Calculated properties

crystal & symmetry & experiment & functional & result \\
\hline
double perovskite Bi$_{2}$NiMnO$_{6}$ & P2$_{1}$/c & Bi2NiMnO6 (monoclinic rock-salt ordered double perovskite, C2): saturation moment per atom 0.41 μB (ceramic, 5 K, SQUID magnetometry) & r²SCAN+U & magnetisation μ$_{0M}$ 0.50 T \\
InAsS4 & P2/m & - & vdW-DF3-opt2 & ΔE$_{f}$ -0.14 eV per atom \\